Within DFT-r2SCAN, orthorhombic Er₂B₄C (Immm) is found to have an average volume per atom of 11.3 A^3/atom.
Within DFT-r2SCAN, orthorhombic Sr₄GaSn₃ (Pmm2) is found to have an average volume per atom of 34.0 A^3/atom.
orthorhombic Sc₃ZnC (Imma) was studied in DFT-r2SCAN, where its average volume per atom equals 17.9 A^3/atom.
Within DFT (LDA), monoclinic YScN₂ (C2) is found to have an average volume per atom of 12.5 A^3/atom.
NiPtCr2O6 (R3) was studied in r2SCAN+U, where its average volume per atom equals 10.1 A^3/atom.
tetragonal MgAu₂SnTe₄ (I-4) was studied in DFT-r2SCAN (remark: doubtful: two programs disagree under PBEsol), where its average volume per atom equals 32.9 A^3/atom.
CaLaPdZn (F-43m) was studied in MACE-MPA-0 (machine-learned potential), where its average volume per atom equals 24.8 A^3/atom.
Within rMS-RPBEl, rhombohedral Mg₂LaTaO₆ (R-3) is found to have an average volume per atom of 13.1 A^3/atom.
Within DFT (LDA), CrTi2Te4 (C2/m) (spins parallel) is found to have an average volume per atom of 21.9 A^3/atom.
Within DFT-r2SCAN, tetragonal Ra₂Cu₂CmNbO₈ (P4/mmm) is found to have an average volume per atom of 13.9 A^3/atom.
In the lab, TaS2 (Fmm2) shows a volume of 35.06 Å³/atom (diffraction). 3R-TaS₂ (R3m) was studied in rev-vdW-DF2, where its average volume per atom equals 19.4 A^3/atom.
Within SevenNet-0 (machine-learned potential), tetragonal VPd₂Au (P4/mmm) (-1.5% strain applied along the [100] axis) is found to have an average volume per atom of 15.3 A^3/atom.
Within MACE-MPA-0 (machine-learned potential), rhombohedral Hf₂Sc₂IrNi₂Zn (R-3m) (2/2 superlattice) is found to have an average volume per atom of 17.1 A^3/atom.
monoclinic Ba₃Al₂Sn₄ (C2/m) was studied in DFT-r2SCAN, where its average volume per atom equals 32.5 A^3/atom.
monoclinic Sn₂TaNbO₇ (Cm) was studied in DFT-r2SCAN, where its average volume per atom equals 14.1 A^3/atom.
orthorhombic RuPd₄IrSi₃ (Amm2) was studied in HISS, where its average volume per atom equals 13.8 A^3/atom.
hexagonal Sc₂MgN (P6₃/mmc) was studied in DFT-r2SCAN, where its average volume per atom equals 17.8 A^3/atom.
rhombohedral SnS₂ (R-3m) was studied in HSE06+D3, where its average volume per atom equals 21.8 A^3/atom.
monoclinic Ag₄Au₂Sn₃ (C2/m) was studied in DFT-r2SCAN, where its average volume per atom equals 20.9 A^3/atom.
Within DFT-r2SCAN, tetragonal Mg₆InSn (P4/mmm) is found to have an average volume per atom of 22.2 A^3/atom.
Within PET-OMat-S (machine-learned potential), AlIn3Te4 (Pm-3m) is found to have an average volume per atom of 29.7 A^3/atom.
Within DFT-r2SCAN, tetragonal Be₄ZrN₄ (I4/m) is found to have an average volume per atom of 7.9 A^3/atom.
Within r2SCAN+U, a random substitutional alloy of Sr₀.₈₇₅Ca₀.₁₂₅V₃O₇ (Pnma) is found to have an average volume per atom of 13.6 A^3/atom.
Within DFT-r2SCAN, Ca6ZnIn (I4/mmm) is found to have an average volume per atom of 34.7 A^3/atom.